ordered Ge0.5Si0.5 (space group Pmma, no. 51) was studied in r²SCAN (remark: without LO-TO splitting), where its top zone-centre optical mode equals 486 cm-1. Experimentally, Ge0.5Si0.5 (diamond-type random alloy, Fd-3m) has a highest zone-centre phonon of 490 cm⁻¹ (film, 300 K, Raman scattering).